Simulation summary

Pd₈Al in I4/mmm by PBEsol+DMFT -> Sommerfeld coefficient γ 23.769 mJ/(mol K²)
La2Y2Ag in I4/mmm by r²SCAN -> energy above hull (E_hull) 11 meV atom⁻¹, cohesive energy E_c 3.92 eV/atom, electronic density of states at the Fermi level N(E_F) 0.91 per eV per atom, γ_bare 10.80 mJ/(mol K²), ρ_calc 5.99 g/cm^3
Rh₂Pt₈Sn in C2/m by r²SCAN -> energy above hull (E_hull) 37 meV atom⁻¹, cohesive energy E_c 5.54 eV/atom, electronic density of states at the Fermi level N(E_F) 1.05 per eV per atom, γ_bare 27.2 mJ/(mol K²), ρ_calc 18.45 g/cm^3, spin-orbit-corrected formation energy per atom -0.109 eV/atom
Pt₅Ag in Cmmm by r²SCAN -> energy above hull (E_hull) 35 meV atom⁻¹, cohesive energy E_c 5.20 eV/atom, electronic density of states at the Fermi level N(E_F) 1.01 per eV per atom, γ_bare 14.22 mJ/(mol K²), ρ_calc 19.33 g/cm^3, spin-orbit-corrected formation energy per atom 0.015 eV/atom
rutile-type iron(II) fluoride (FeF2) by r2SCAN+U -> 50 K vibrational entropy 4.5 J/(mol K), 100 K vibrational entropy 18.9 J/(mol K), 200 K vibrational entropy 49.5 J/(mol K), 298 K vibrational entropy 73.8 J/(mol K), 600 K vibrational entropy 122.1 J/(mol K), 1000 K vibrational entropy 159.3 J/(mol K); vs experimental value: standard entropy 87 J/(mol K) (298.15 K, evaluated compilation)
LaPd₈Cu₄ in I4/mmm by r²SCAN -> energy above hull (E_hull) 0.0 meV atom⁻¹, cohesive energy E_c 4.37 eV/atom, electronic density of states at the Fermi level N(E_F) 0.37 per eV per atom, γ_bare 11.3 mJ/(mol K²), ρ_calc 10.44 g/cm^3
Ba₂AgAlS₄ in P2₁/c by r2SCAN+rVV10 -> 50 K vibrational entropy 44.0 J/(mol K), 100 K vibrational entropy 112.0 J/(mol K), 200 K vibrational entropy 214.4 J/(mol K), 298 K vibrational entropy 284.8 J/(mol K), 600 K vibrational entropy 417.6 J/(mol K), 1000 K vibrational entropy 517.6 J/(mol K)
Sc₂Pt₃In in P3̄m1 by r²SCAN -> energy above hull (E_hull) 8 meV atom⁻¹, cohesive energy E_c 5.70 eV/atom, electronic density of states at the Fermi level N(E_F) 0.46 per eV per atom, γ_bare 6.48 mJ/(mol K²), ρ_calc 12.41 g/cm^3, spin-orbit-corrected formation energy per atom -1.083 eV/atom